| Compound | Space group | System | Method | Average lattice thermal conductivity at 300 K [W/(m K)] | Phonon thermal conductivity κ<sub>ph</sub> in the plane normal to c at 300 K [W/(m K)] | Lattice contribution to the c-axis thermal conductivity at 300 K [W/(m K)] | Average κ<sub>L</sub> at 300 K (isotopically pure) [W/(m K)] | observed |
|---|---|---|---|---|---|---|---|---|
| α-GaN | - | (11-20) plane strained biaxially by +1% | PET-MAD-S 1.6 (machine-learned potential) | 197.0 | 198.7 | 193.7 | 268.0 | GaN (P63mc): thermal conductivity 2 W/(cm K) (single crystal, 1e+18 carriers per cm³, in the basal plane, 298 K, n-type, laser flash), thermal conductivity 2 W/(cm K) (single crystal, 1e+18 carriers per cm³, along c, 298 K, n-type, laser flash); unstrained GaN (P63mc): thermal conductivity 230 W/(m K) (295 K) |
| GaAl<sub>3</sub>N<sub>4</sub> | P-4m2, No. 115 | - | PET-OMat-S (machine-learned potential) | 107.2 | 127.3 | 66.92 | 111.2 | - |